At the r2SCAN meta-GGA level, Ni2Al3 alloyed with Au at 1 of 8 Ni positions and Zn at 5 of 12 Al positions (remark: it fails the test of stability) shows a relative volume change upon formation from the pure elements of 1.31 %, a formation enthalpy of -0.407 eV/atom and an energy above the convex hull of competing phases of 0.10 eV/atom.
According to PBEsol+DMFT, intermetallic Ta10CoIr (C2/m) has an electronic specific-heat coefficient γ of 25.60 mJ/(mol K²).
At the r2SCAN meta-GGA level, CuB4O7 (Cmcm) shows an isochoric molar heat capacity at 50 K of 7 J/(mol K), an isochoric molar heat capacity at 100 K of 31 J/(mol K), an isochoric molar heat capacity at 200 K of 94 J/(mol K), an isochoric molar heat capacity at 298 K of 148 J/(mol K), an isochoric molar heat capacity at 600 K of 239 J/(mol K) and an isochoric molar heat capacity at 1000 K of 274 J/(mol K).
At the r²SCAN+U level, layered LiCoO2 (R-3m) shows an isochoric molar heat capacity at 50 K of 2.4 J/(mol K), an isochoric molar heat capacity at 100 K of 14.8 J/(mol K), an isochoric molar heat capacity at 200 K of 48.4 J/(mol K), an isochoric molar heat capacity at 298 K of 69.2 J/(mol K), an isochoric molar heat capacity at 600 K of 90.4 J/(mol K) and an isochoric molar heat capacity at 1000 K of 96.4 J/(mol K). Experiment gives it a heat capacity of 71.56 J/(mol K) (298.15 K, adiabatic calorimetry).